Simulation summary

Ba1 Co1 O2 (space group I-42d, #122) / DFT-r2SCAN / formation energy: -1.9 eV/atom
Ba2Ir0.467Sn0.533O4 (space group I4/mmm), random alloy / DFT-r2SCAN / formation energy: -2.4 eV/atom
Sr2Zn3Sn5 (space group Ibam) / DFT-r2SCAN / formation energy: -0.3 eV/atom
As2 Cl1 La5 O10 (space group C2/m, #12) / DFT-r2SCAN / formation energy: -3.1 eV/atom
Cr1 F2 (space group P21/c, #14) / r²SCANh / formation energy: -2.9 eV/atom [expt.: formation enthalpy = -181 kcal/mol (single crystal, 298 K)]
rock-salt HfN (space group Fm-3m) / DFT-PBE / formation energy: -1.7 eV/atom [expt.: formation enthalpy = -373.6 kJ/mol (298 K, Kubaschewski thermochemical tables)]
Hf4 Ir1 Ru3 (space group I4/mmm, #139) / DFT-r2SCAN / formation energy: -0.9 eV/atom
Cu1 Ge1 Sb1 (space group P213, #198) / DFT (LDA) (remark: doubtful: it includes the strain energy of another functional's geometry) / formation energy: 0.1 eV/atom